First-principles data

We ran PBEsol on L12 HfRh3 (-2.4% isotropic strain within the (001) plane) and found that its resistivity from phonons at 300 K (in the basal plane) is 10.27 μΩ cm, its resistivity from phonons at 300 K (along c) is 11.28 μΩ cm, its electron-phonon coupling constant λ is 0.367 and its electrons' mean free path at 300 K is 8.117 nm.

We ran PBEsol on Si1 Ta2 [I4/mcm, No. 140] (external pressure of 16 GPa) and found that its resistivity from phonons at 300 K (in the basal plane) is 39.94 μΩ cm, its resistivity from phonons at 300 K (along c) is 22.56 μΩ cm and its electrons' mean free path at 300 K is 6.085 nm. Experiment gives Si1 Ta2 (C16, I4/mcm) at ambient pressure a resistivity of 124 μΩ cm. Experiment gives Si1 Ta2 (I4/mcm) at ambient pressure a resistivity of 124 μΩ cm (293 K).

When hcp Sc is calculated with PBEsol, the resistivity from phonons at 300 K (in the basal plane) is 62.53 μΩ cm, the resistivity from phonons at 300 K (along c) is 24.68 μΩ cm, the electron-phonon coupling constant λ is 0.503 and the electrons' mean free path at 300 K is 2.277 nm. When it is measured, the resistivity is 70.9 μΩ cm (in the basal plane, 295 K, handbook value) and the resistivity is 30 μΩ cm (hcp, along c, 298 K).

When Be [P6_3/mmc, No. 194] (ε = +2.4% along [0001], all other strain components zero) is calculated with r²SCAN (remark: doubtful), the resistivity from phonons at 300 K (in the basal plane) is 3.128 μΩ cm and the electron-phonon coupling constant λ is 0.161. Experiment gives unstrained Be (P63/mmc) a resistivity of 3.21 μΩ cm (in the basal plane, 293 K, critical evaluation of published data) and an electron–phonon coupling constant of 0.24 (crystalline state).

When W [Im-3m, No. 229] (+1% isotropic strain within the (111) plane) is calculated with PBEsol, the resistivity from phonons at 300 K (in the basal plane) is 5.507 μΩ cm, the resistivity from phonons at 300 K (along c) is 5.363 μΩ cm, the electron-phonon coupling constant λ is 0.304 and the electrons' mean free path at 300 K is 16.59 nm. As measured, unstrained W (Im-3m) has a resistivity of 5.5 μΩ cm (293 K) and an electron–phonon coupling constant of 0.28 (bulk value). As measured, unstrained W (body-centered cubic, Im-3m) has a resistivity of 5.5 μΩ cm.

We ran PBEsol on Nb2AlC MAX phase and found that its resistivity from phonons at 300 K (in the basal plane) is 12.00 μΩ cm, its resistivity from phonons at 300 K (along c) is 56.28 μΩ cm, its electron-phonon coupling constant λ is 0.358 and its electrons' mean free path at 300 K is 8.890 nm. When it is measured, the resistivity is 29 μΩ cm (300 K) and the resistivity is 29 μΩ cm (300 K).

When hcp Zn [P6_3/mmc, No. 194] is calculated with r²SCAN (remark: doubtful), the resistivity from phonons at 300 K (in the basal plane) is 8.759 μΩ cm. In experiments on it, the resistivity is 5.8 μΩ cm (hexagonal, single crystal, in the basal plane).

When CsCl-type MgLa (ε_[001] = -2%, uniaxial) is calculated with PBEsol, the resistivity from phonons at 300 K (in the basal plane) is 40.55 μΩ cm, the resistivity from phonons at 300 K (along c) is 40.96 μΩ cm, the electron-phonon coupling constant λ is 0.514 and the electrons' mean free path at 300 K is 3.745 nm.